Simulation summary

## Ag2Se4W in I-42m, tetragonal
rev-vdW-DF2 results
mean atomic volume: 26.7 Å3/atom

## rock-salt lead telluride in Fm-3m, cubic, (001) biaxial strain, ε = +2.25%
PBEsol results
mean atomic volume: 34.9 Å3/atom
experimental value: unstrained PbTe (Fm-3m): volume = 33.73 Å³/atom (diffraction)